Simulation summary

compound; space group; system; experiment; functional; remark; net moment [μB/atom]
Rh3Ga4 intermetallic; P4/mmm, tetragonal; -; -; BEEF-vdW; -; 0.0
CdGaLiO4Zn; Pc, monoclinic; -; -; r2SCAN meta-GGA; -; 0.0
LaAgCu2F8 (lanthanum silver copper fluoride); I-4, tetragonal; -; -; r2SCAN+U; -; 0.2
BaBrHS; P6_3mc, hexagonal; -; -; r2SCAN+rVV10; -; 0.0
Co2NiAl2; R3m; -; -; WC; -; 0.4
HfO2 (hafnium(IV) oxide); Pbcn, orthorhombic; -; -; HSE06 hybrid DFT; -; 0.0
WFe3; Pm-3m; -; -; DFT-LDA; -; 0.0
Cs3Sc2NpS6; C2/m; -; -; r2SCAN+rVV10; -; 0.0
Y2ScNi intermetallic; Pnma, orthorhombic; -; -; r2SCAN meta-GGA; -; 0.0
Ni2Pd11Sb2 (nickel palladium antimonide); C2/m, monoclinic; -; -; r2SCAN meta-GGA; the magnetic order is undecided; 0.2
EuInCl3 (europium indium chloride); Cmcm, orthorhombic; -; -; r2SCAN+rVV10; the magnetic order is undecided; 1.4
MnNi6Hg intermetallic; P-6m2, hexagonal; lattice parameters set to MnNi6Zn values; -; r2SCAN meta-GGA; -; 0.9
Zr2CrWTa4C8; P-1; -3% biaxial strain in the (001) plane; -; r2SCAN meta-GGA; -; 0.1
Li2CdFeF6 (lithium cadmium iron fluoride); P1, triclinic; -; -; r2SCAN+U; -; 0.4
Pr2C2Te; C2/c; -; -; HSE06 hybrid DFT; 4f moments left out; 0.0
U2Ir2Tl intermetallic; P4/mbm, tetragonal; -; -; PBEsol+SOC; -; 0.3
Co3AgCu2 intermetallic; P3m1, trigonal; -; -; r2SCAN meta-GGA; -; 0.9
GaVO3; C2/c; -; -; r2SCAN+U; -; 0.0
SrScZrN3 (strontium scandium zirconium nitride); C2/c, monoclinic; -; -; r2SCAN meta-GGA; -; 0.0
BeSb2Si; I-42d, tetragonal; -; -; r2SCAN meta-GGA; -; 0.0
spinel cadmium thiochromite; Fd-3m, cubic; -; saturation moment per atom = 0.8571 μB; DFT-LDA; in its own antiferromagnetic order; 0.0
VFe5; Cmmm; -; -; DFT (PBEsol); doubtful; 1.5
CoRh3Ir4; C2/m; -; -; r2SCAN meta-GGA; -; 0.0
Fe5Pt3 intermetallic; I-4m2, tetragonal; -; -; MS1; -; 1.9